Simulation summary

formula  space group  system  method  remark  volume [Å³/atom]  measured
Pb2 S1 Sn1 Te2  C2/m, no. 12  Immm order  DFT-PBEsol  doubtful: it relaxed to a cell whose proportions differ from the given one's by over 8%  30  -
La1 Si2 Ta2  I4/mmm, no. 139  -  PET-OMAD-S (machine-learned potential)  -  19  -
Ca1 H6 Lu1 Na1  P-6, no. 174  -1% biaxial strain in the (0001) plane  DFT-PBEsol  -  10  -
monoclinic YAM  -  -  DFT-r2SCAN  -  13  volume 13.60 Å³/atom (293 K, diffraction)
N1 Ni1 Si1 Sr1  P4/nmm, no. 129  -  DFT-r2SCAN  -  15  -
F1 I4 Pa1  I4/m, no. 87  -  r2SCAN+rVV10  -  40  -
B3 N2 P1  I-4m2, no. 119  at 10 GPa  GFN1-xTB (tight binding)  -  8  -
NbAuAl2  P4/mmm  +2% biaxial strain in the (100) plane  DFT-PBEsol  -  16  -
LuTi3Nb2Mn12  Cm  -  DFT-r2SCAN  -  15  -
Cu1 In1 Pd1 Zr1  F-43m, no. 216  -  DFT-PBEsol  -  17  -
Ni11IrTa6Te12  Cm  -  r2SCAN+rVV10  -  20  -
Co6 Nb3 Ta4  R-3m, no. 166  -  DFT-r2SCAN  -  14  -
C3 Co2 Tb4  P2/m, no. 10  -  DFT-r2SCAN  -  18  -
As2 Ba1 Cd1 Cs2  I4mm, no. 107  -  SevenNet-0 (machine-learned potential)  doubtful: it relaxed to a cell whose proportions differ from the given one's by over 8%  40  -
Bi1 La3 Ru1  Pnma, no. 62  -  r2SCAN+rVV10  -  31  -
rock-salt strontium sulfide  -  -  DFT-r2SCAN  -  28  volume 27.27 Å³/atom (diffraction)
Cr3 N1 Sn1  P-4m2, no. 115  -  DFT-r2SCAN  -  14  -
Al1 H1 Se2  Pm, no. 6  -  r2SCAN+rVV10  -  22  -
ordered Cd0.4Zn0.6S0.4Se0.6  R3m, no. 160  -  r2SCAN+rVV10  -  23  -
Cr2 Ni1 S4  C2/m, no. 12  -  DFT-r2SCAN  -  16  -
B6 Ca10 Ge16 O51  Pba2, no. 32  -  r2SCAN+rVV10  -  11  -
tungsten diarsenide  C2/m, no. 12  +2% uniaxial strain along [010]  DFT-r2SCAN  -  17  -
Ge1 Pb1 Pt10  P-1, no. 2  -  DFT-r2SCAN  -  16  -
ordered In0.25Al0.75P0.25As0.75  Pmm2, no. 25  -  optB88-vdW  -  24  -
Cu3 Ru1 Ti4  Pmm2, no. 25  -  DFT-PBEsol  -  14  -
Ag4 Hf1 Mg1  Cmmm, no. 65  at 3 GPa  SevenNet-l3i5 (machine-learned potential)  -  18  -
Ga2AlP2As  P3m1  +3.6% biaxial strain in the (0001) plane  r2SCAN+D3(BJ)  -  22  -
Fe5 S6  P-31c, no. 163  -  DFT-r2SCAN  -  13  -
Al4 B1 Li1 O8  F-43m, no. 216  -  DFT-r2SCAN  -  8  -
ordered IrAsTe0.25S0.75  R3, no. 146  -  DFT-PBEsol  -  17  -
ThIr3Ga2  P6/mmm  -  DFT-r2SCAN  -  17  -
Cd2 Hf1 O4  C2/m, no. 12  +2.25% biaxial strain in the (001) plane  PET-MAD-S 1.6 (machine-learned potential)  -  14  -